DFT results

We ran PBEsol+DMFT on B19 PtTi ([001] axis strained uniaxially by +4.5%) and found that its γ is 5.584 mJ/(mol K²). We ran PBEsol+DMFT on La3RuSn (Pm-3m, No. 221) (under 2 GPa) and found that its γ is 6.850 mJ/(mol K²). When CMo2N2Ti (P3m1, No. 156) is calculated with PBEsol+DMFT, the γ is 10.014 mJ/(mol K²). When GePtV (P21/m, No. 11) is calculated with PBEsol+DMFT, the γ is 4.998 mJ/(mol K²). We ran PBEsol+DMFT on Co4Mg2Si4Sr (I-42m, No. 121) (under 5 GPa) and found that its γ is 18.23 mJ/(mol K²). When a (11-20) slab of Fe (P6/mmm, No. 191) (9.5 Å thick film) is calculated with PBEsol+DMFT, the γ is 10.86 mJ/(mol K²). When L12 Ni3Sn (+3% biaxial strain parallel to (001)) is calculated with PBEsol+DMFT, the γ is 8.236 mJ/(mol K²). As measured, Ni3Sn (P63/mmc) has a Sommerfeld coefficient of 9 mJ/(mol K²) (from the heat capacity, on a polycrystal). When AuBi4Pd2 (R-3m, No. 166) is calculated with PBEsol+DMFT, the γ is 6.230 mJ/(mol K²).